First-principles data

Ba24CoSn7O40(100) slab in I-4, #82
functional: r²SCAN
E_surf: 0.76 J m⁻²

Ni4Pd in Immm, #71, double counting: fixed, bands: pbesol, kelvin: 600
functional: PBEsol+DMFT at 600 K with a fixed double counting, paramagnetic
DMFT gap in the paramagnetic phase: 0.0 eV
correlation-induced mass enhancement calculated with DMFT: 2.11
Sommerfeld constant per formula unit calculated within DMFT: 100.7 mJ/(mol K²)
largest long-time local moment (z component, paramagnetic DMFT): 0.38 μ_B
largest single-axis instantaneous local moment from dynamical mean-field theory: 1.05 μ_B

Si in place of Ga or In at the interface of In0.5Ga0.5As on InP(001), 1.43×10¹⁴ per cm²
functional: r²SCAN
remark: another sort of site lies lower
interface segregation energy with respect to a bulk-like site in In0.5Ga0.5As: 0.03 eV

ilmenite NiTiO3, evaluated at temperature T = 600 K
functional: r2SCAN+U
cubic anharmonicity of the forces at classical thermal amplitudes as a percentage of the harmonic term: 20
100 × τ_4ph⁻¹/τ_total⁻¹ for heat-carrying modes: 9
percentage of lattice thermal conductivity from wave-like tunnelling: 13

ScRuIn5 in P4/mmm
functional: r²SCAN
11 component of the elastic stiffness tensor in Voigt notation: 141 GPa
12 component of the elastic stiffness tensor in Voigt notation: 41.4 GPa
13 component of the elastic stiffness tensor in Voigt notation: 64.9 GPa
33 component of the elastic stiffness tensor in Voigt notation: 121 GPa
44 component of the elastic stiffness tensor in Voigt notation: 42.5 GPa
66 component of the elastic stiffness tensor in Voigt notation: 29.9 GPa

Sr2AlVO6 in Fm-3m, #225
functional: PBEsol
formation energy: -2.98 eV atom⁻¹

BN in F-43m, #216, +0.5% (111) biaxial strain
functional: r²SCAN
strain energy: 0.843 meV/atom
average in-plane stress (σxx + σyy)/2 (tensile > 0): 5.262 GPa

Cs2IrI2Br4 in I4/mmm, #139
functional: r2SCAN+rVV10
average volume per atom: 34.7 Å³/atom

AgCu(NH3)4(SCN)3 in C2/m, #12
functional: HSE06
theoretical band gap: 3.57 eV

TeO3 in R-3c, at 8 GPa
functional: HSEsol
theoretical band gap: 3.24 eV
experiment: TeO3 (VF3-type rhombohedral (phase I, beta-TeO3), R-3c) at ambient pressure: band gap = 3.25 eV (powder)

CsRb2Br3 in P-3m1, #164
functional: LDA
K0: 19 GPa

C6H8N10O10 in P-1, +1% biaxial strain in the (001) plane
functional: rVV10
conduction-band effective mass: 4.01 mₑ

Nb5Ga in P2/m, -1.5% uniaxial strain along [100]
functional: r²SCAN
softest optical mode frequency at q = 0 (negative if unstable): 104.2 cm-1

MgHfO2 in R3m
functional: HSE06 with spin-orbit coupling where it matters, at 300 K
HSE06 density-of-states hole mass mdh: 2.01 mₑ

CaRuIrP2 in P3221, #154
functional: r²SCAN
N(EF) including spin-orbit coupling: 0.33 per eV per atom
cohesive energy including spin-orbit coupling: 5.24 eV atom⁻¹

Cu2AlGeTe4 in I-42m
functional: r2SCAN+rVV10
EFG Vzz (Te): 26.3 ×10²¹ V/m²
(Vxx − Vyy)/Vzz at the Te site: 0.88

RbScAu2Sb2 in P-3m1, #164
functional: r2SCAN+rVV10
⟨V_Bader⟩(Rb): 29.5 Å3
⟨V_Bader⟩(Sc): 11.7 Å3
⟨V_Bader⟩(Au): 27.9 Å3
⟨V_Bader⟩(Sb): 33.4 Å3

ordered In0.2Al0.8Sb in Imm2, #44, self-trapped hole polaron
functional: r2SCAN+rVV10
remark: no self-trapped carrier was found
trapping energy E_trap: 0.00 eV

Si6CSn2Ge3 in C2, #5
functional: SevenNet-0 (machine-learned potential)
softest optical mode frequency at q = 0 (negative if unstable): 68.76 cm-1

Pu2Hf2O5S2 in I4/mmm
functional: r²SCAN
theoretical insulating-spin bandgap: 2.78 eV

SrRuAsF in P4/nmm
functional: r²SCAN
interband part of Im ε(ω) at a photon energy of 3 eV: 8.0
interband part of Im ε(ω) at a photon energy of 5 eV: 3.2

amorphous AlPO4
functional: r2SCAN+rVV10
remark: a learned potential made the glass
ε∞: 2.31
static relative permittivity: 4.80

barytocalcite BaCa(CO3)2, evaluated at temperature T = 300 K
functional: r²SCAN
phonon thermal conductivity in the a direction inside one 100 nm grain: 1.2 W m⁻¹ K⁻¹

SrLaZn2Sb2 in P-3m1, on the lattice of SrLaCu2Sb2
functional: PBEsol
resistivity ρ at 300 K: 60.1 μΩ cm

Sr2Pd3Bi4 in Fmmm, #69
functional: r2SCAN+rVV10
Re εr at 633 nm wavelength: 1.2
ε2 at 633 nm: 17

PtBi2Te in R-3m
functional: r2SCAN+rVV10
spectral width of the indefinite-permittivity range: 0.00 eV
mean imaginary part of the interband dielectric function from 800 to 2500 nm: 41

Hf2Te in C2/m, #12
functional: r²SCAN
intermediate-to-maximum principal plasma frequency ratio: 0.60
total solar absorptance of a smooth, flat surface: 51 %
visible light transmittance of a film 10 nm thick: 29 %
plasmonic figure of merit −ε′/ε″ at 633 nm: 0.00
reflectance (633 nm): 44 %
reflectivity difference ΔR between polarisations at λ = 633 nm: 4 points

Ba2Cu2HfSe5 in C2/m, #12
functional: r2SCAN+rVV10
⟨V_Bader⟩(Ba): 26.1 Å3
⟨V_Bader⟩(Cu): 13.9 Å3
⟨V_Bader⟩(Hf): 13.8 Å3
⟨V_Bader⟩(Se): 30.4 Å3

KRe4O8F13 in C2, #5
functional: r2SCAN+rVV10
number of 2p electrons per fluorine atom in filled states: 5.5
F 2p-band center vs. VBM (occupied states): -2.77 eV

YCrB4 in Pbam, #55
functional: r²SCAN
EFG Vzz (Y): -2.71 ×10²¹ V/m²
(Vxx − Vyy)/Vzz at the Y site: 0.79
EFG Vzz (Cr): 2.39 ×10²¹ V/m²
(Vxx − Vyy)/Vzz at the Cr site: 0.57
magnitude of the Cr quadrupole coupling constant: 8.66 MHz
max. NQR freq. (Cr): 4.55 MHz

Ba2MgUO6 in Fm-3m, #225, +2% (111) biaxial strain
functional: HSE06
theoretical band gap: 3.89 eV

Ca2LaTaO6 in R-3, #148
functional: MACE-MPA-0 (machine-learned potential)
average volume per atom: 14.8 Å³/atom